Computed values

Nd₁₂ScMg₄₅ in R3̄m by DFT (r2SCAN) (remark: 4f moments left out; the magnetic order is undecided) => largest atom-resolved magnetic moment 0.36 μ_B, μ_0M_s 0.01 T, magnitude of the spin polarization at the Fermi level 2 %
YThCo₃ in Immm by DFT (r2SCAN) => largest atom-resolved magnetic moment 1.48 μ_B, μ_0M_s 0.35 T, magnitude of the spin polarization at the Fermi level 28 %, energy by which FM order is favored over the best competing order 9 meV per magnetic atom
Sr₂LaFe₂O₇ in Cmme by DFT (r2SCAN) => largest atom-resolved magnetic moment 3.47 μ_B, μ_0M_s 0.00 T, magnitude of the spin polarization at the Fermi level 0.00 %, energy by which FM order is favored over the best competing order -16 meV per magnetic atom
Ca₁₅AgGe₁₆N₃₂ in I4̄ by DFT (r2SCAN) => largest atom-resolved magnetic moment 0.23 μ_B, μ_0M_s 0.00 T, energy by which FM order is favored over the best competing order -3 meV per magnetic atom
V₅Mn₂Zn₃ in Pmm2 by DFT (r2SCAN) (remark: the magnetic order is undecided) => largest atom-resolved magnetic moment 2.67 μ_B, μ_0M_s 0.03 T, magnitude of the spin polarization at the Fermi level 20 %
La₃MoO₆ in R3̄ by r²SCAN+U (remark: the magnetic order is undecided) => largest atom-resolved magnetic moment 1.86 μ_B, μ_0M_s 0.00 T, energy by which FM order is favored over the best competing order -1 meV per magnetic atom
MnFeSi₄ in Cmce by DFT (r2SCAN) => largest atom-resolved magnetic moment 1.32 μ_B, μ_0M_s 0.00 T, energy by which FM order is favored over the best competing order -5 meV per magnetic atom
Cu3SiO3 in P1 by DFT (r2SCAN) => largest atom-resolved magnetic moment 0.60 μ_B, μ_0M_s 0.00 T, magnitude of the spin polarization at the Fermi level 2 %
NaMn₃AlO₈ in R3̄m by hybrid DFT (HSE06) (remark: the magnetic order is undecided) => largest atom-resolved magnetic moment 2.64 μ_B, μ_0M_s 0.66 T, energy by which FM order is favored over the best competing order 0.0 meV per magnetic atom
AlVSeS₃ in P3m1 by r²SCAN+rVV10 (remark: the magnetic order is undecided) => largest atom-resolved magnetic moment 1.01 μ_B, μ_0M_s 0.09 T, magnitude of the spin polarization at the Fermi level 37 %, energy by which FM order is favored over the best competing order 0.0 meV per magnetic atom
Gd₂CuO₄ in I4/mmm by r²SCAN+U => largest atom-resolved magnetic moment 6.85 μ_B, μ_0M_s 0.00 T, energy by which FM order is favored over the best competing order -59 meV per magnetic atom
SrAg₃F₆ in P2₁/c by DFT (r2SCAN) (remark: the magnetic order is undecided) => largest atom-resolved magnetic moment 0.54 μ_B, μ_0M_s 0.00 T, energy by which FM order is favored over the best competing order -1 meV per magnetic atom
Ni₇Si in Fm3̄m by DFT (r2SCAN) => largest atom-resolved magnetic moment 0.87 μ_B, μ_0M_s 0.51 T, magnitude of the spin polarization at the Fermi level 64 %, energy by which FM order is favored over the best competing order 32 meV per magnetic atom
GaMoO₄ in I4₁md by r²SCAN+U => largest atom-resolved magnetic moment 0.54 μ_B, μ_0M_s 0.00 T, energy by which FM order is favored over the best competing order -9 meV per magnetic atom
YFe₄Ge₂ in Pnnm by DFT (r2SCAN) => largest atom-resolved magnetic moment 2.71 μ_B, μ_0M_s 1.08 T, magnitude of the spin polarization at the Fermi level 13 %, energy by which FM order is favored over the best competing order 17 meV per magnetic atom; vs measured: ordered moment 0.63 μB (polycrystal, for Fe, 1.5 K, neutron powder diffraction)
NdNi₂SbO₆ in P1̄ by r²SCAN+U+rVV10 (remark: 4f moments left out) => largest atom-resolved magnetic moment 1.68 μ_B, μ_0M_s 0.00 T, energy by which FM order is favored over the best competing order -19 meV per magnetic atom
Nd₂CuTiO₆ in P2₁/c by DFT (r2SCAN) (remark: 4f moments left out) => largest atom-resolved magnetic moment 0.67 μ_B, μ_0M_s 0.00 T, energy by which FM order is favored over the best competing order -5 meV per magnetic atom
Co7Ge8TaTe8 in P1 by DFT (r2SCAN) => largest atom-resolved magnetic moment 0.77 μ_B, μ_0M_s 0.00 T, magnitude of the spin polarization at the Fermi level 0.00 %, energy by which FM order is favored over the best competing order -19.2 meV per magnetic atom
V₇Mo in R3̄m by DFT (r2SCAN) => largest atom-resolved magnetic moment 0.72 μ_B, μ_0M_s 0.00 T, magnitude of the spin polarization at the Fermi level 0.00 %, energy by which FM order is favored over the best competing order -9 meV per magnetic atom
FeZn in P4/mmm by DFT (r2SCAN) => largest atom-resolved magnetic moment 2.73 μ_B, μ_0M_s 1.17 T, magnitude of the spin polarization at the Fermi level 38 %, energy by which FM order is favored over the best competing order 49 meV per magnetic atom
Y₄O in P3̄m1 by DFT (r2SCAN) (remark: the magnetic order is undecided) => largest atom-resolved magnetic moment 0.36 μ_B, μ_0M_s 0.05 T, magnitude of the spin polarization at the Fermi level 46 %, energy by which FM order is favored over the best competing order -3 meV per magnetic atom
RbCoH₃ in P6₃/mmc by DFT (r2SCAN) => largest atom-resolved magnetic moment 0.95 μ_B, μ_0M_s 0.00 T, magnitude of the spin polarization at the Fermi level 0.00 %, energy by which FM order is favored over the best competing order -1 meV per magnetic atom
SrYMgFeO₆ in Pc by r²SCAN+U => largest atom-resolved magnetic moment 2.69 μ_B, μ_0M_s 0.00 T, energy by which FM order is favored over the best competing order -5 meV per magnetic atom
FeCo₃Ni₂ in P6̄2m by DFT (r2SCAN) => largest atom-resolved magnetic moment 2.93 μ_B, μ_0M_s 1.68 T, magnitude of the spin polarization at the Fermi level 66 %, energy by which FM order is favored over the best competing order 118 meV per magnetic atom
La3FeO6 in Cmc21 by r²SCAN+U+rVV10 => largest atom-resolved magnetic moment 3.73 μ_B, μ_0M_s 0.37 T, energy by which FM order is favored over the best competing order 1 meV per magnetic atom
TcO3 in P6/mmm by DFT (r2SCAN) (remark: the magnetic order is undecided) => largest atom-resolved magnetic moment 0.18 μ_B, μ_0M_s 0.08 T, magnitude of the spin polarization at the Fermi level 69 %, energy by which FM order is favored over the best competing order -1 meV per magnetic atom
LiMnMoO4F in Cc by DFT (r2SCAN) => largest atom-resolved magnetic moment 4.10 μ_B, μ_0M_s 0.00 T, energy by which FM order is favored over the best competing order -19 meV per magnetic atom
Lu3NiFe2O9 in Cc by r²SCAN+U (remark: the magnetic order is undecided) => largest atom-resolved magnetic moment 3.84 μ_B, μ_0M_s 0.07 T, magnitude of the spin polarization at the Fermi level 86 %, energy by which FM order is favored over the best competing order -107 meV per magnetic atom
LiNiCr(PO4)2 in Pc by r²SCAN+U (remark: the magnetic order is undecided) => largest atom-resolved magnetic moment 2.44 μ_B, μ_0M_s 0.09 T, energy by which FM order is favored over the best competing order -10 meV per magnetic atom
Sr3TaO5 in P-3 by DFT (r2SCAN) => largest atom-resolved magnetic moment 0.06 μ_B, μ_0M_s 0.01 T, magnitude of the spin polarization at the Fermi level 7 %
Zr₂WN₄ in P6₃/mmc by DFT (r2SCAN) (remark: the magnetic order is undecided) => largest atom-resolved magnetic moment 0.44 μ_B, μ_0M_s 0.00 T, magnitude of the spin polarization at the Fermi level 0.00 %, energy by which FM order is favored over the best competing order -1 meV per magnetic atom
SrTiCu in I4/mmm by DFT (r2SCAN) => largest atom-resolved magnetic moment 0.08 μ_B, μ_0M_s 0.03 T, magnitude of the spin polarization at the Fermi level 2 %